NbCu2Ir [P4/mmm] was studied in PBEsol, where its lowest optical phonon frequency at Γ (imaginary shown as negative) equals 126.2 1/cm, its phonon-limited in-plane resistivity ρab at room temperature equals 26.23 micro-ohm cm, its phonon-limited resistivity along the c axis at room temperature equals 60.11 micro-ohm cm, its electron-phonon coupling parameter equals 0.815 and its electronic mean free path ℓ at room temperature equals 2.469 nm. Ti2MoAl5 [P4/mmm] was studied in r2SCAN, where its lowest optical phonon frequency at Γ (imaginary shown as negative) equals 136.8 1/cm. Within PET-OMat-S (machine-learned potential), ordered AsSbS1.5Te1.5 [Cm, monoclinic] (remark: doubtful: it relaxed to a cell whose proportions differ from the given one's by over 8%) is found to have a lowest optical phonon frequency at Γ (imaginary shown as negative) of -56.08 1/cm. Within PET-OMAD-S (machine-learned potential), CrB-type vanadium monoboride is found to have a lowest optical phonon frequency at Γ (imaginary shown as negative) of 285.1 1/cm. Within PBEsol, NiWMoAl [F-43m, cubic] is found to have a lowest optical phonon frequency at Γ (imaginary shown as negative) of 176.9 1/cm, an electron-phonon coupling parameter of 0.434 and an electronic mean free path ℓ at room temperature of 3.477 nm. Within PBEsol, smithsonite (zinc carbonate) is found to have a lowest optical phonon frequency at Γ (imaginary shown as negative) of 150.5 1/cm, an average lattice thermal conductivity at room temperature of 5.192 W/(m K), a κL (⊥ c, 300 K) of 5.133 W/(m K), a κL along the c axis at room temperature of 5.309 W/(m K) and an average lattice thermal conductivity of the isotopically pure crystal at room temperature of 5.266 W/(m K). When it is measured, the thermal conductivity is 3.47 W/(m K) (polycrystal, 308 K, Birch-type apparatus on machined disks), the thermal conductivity is 3.43 W/(m K) (polycrystal, 97% dense, 308 K, steady state) and the thermal conductivity is 2.56 W/(m K) (smithsonite, 298 K). BaSnS3 [P6_3/mmc, hexagonal] was studied in PET-OMAD-S (machine-learned potential), where its lowest optical phonon frequency at Γ (imaginary shown as negative) equals -38.56 1/cm. Within PBEsol, cubic boron nitride ((001) biaxial strain, ε = -4.5%) is found to have a lowest optical phonon frequency at Γ (imaginary shown as negative) of 1117 1/cm. Within PBEsol, ordered Nb0.5Ta0.5Mo [Cmmm, orthorhombic] is found to have a lowest optical phonon frequency at Γ (imaginary shown as negative) of 92.75 1/cm, an electron-phonon coupling parameter of 0.305 and an electronic mean free path ℓ at room temperature of 13.64 nm. Within PET-MAD-S 1.6 (machine-learned potential), anatase TiO2 [I41/amd] (+1% biaxial strain in the (001) plane) is found to have a lowest optical phonon frequency at Γ (imaginary shown as negative) of 97.10 1/cm. vacancy-ordered double perovskite cesium hexachlorostannate was studied in PBE, where its lowest optical phonon frequency at Γ (imaginary shown as negative) equals 37.09 1/cm, its mean electronic dielectric constant ε∞ equals 2.696, its orientationally averaged refractive index in the long-wavelength limit equals 1.642 and its birefringence Δn (ne − no) equals 0.000. When it is measured, the refractive index is 1.672 (powder, at 589 nm, grain immersion in white light). Within PET-OMat-S (machine-learned potential), AlB2-type tantalum diboride ((0001) biaxial strain, ε = +1.5%) is found to have a lowest optical phonon frequency at Γ (imaginary shown as negative) of 385.2 1/cm. Within PBEsol, antifluorite potassium sulfide is found to have a lowest optical phonon frequency at Γ (imaginary shown as negative) of 128.3 1/cm. Within PET-OMAD-S (machine-learned potential), cubic rhenium trioxide (uniaxial strain ∥ [110]: -1.5%) is found to have a lowest optical phonon frequency at Γ (imaginary shown as negative) of 347.7 1/cm. TaTi2C2Si [P-6m2, hexagonal] was studied in SevenNet-0 (machine-learned potential), where its lowest optical phonon frequency at Γ (imaginary shown as negative) equals 53.17 1/cm. Within LDA, ordered In0.5Ga0.25Al0.25Sb [P-42m, tetragonal] is found to have a lowest optical phonon frequency at Γ (imaginary shown as negative) of 38.86 1/cm.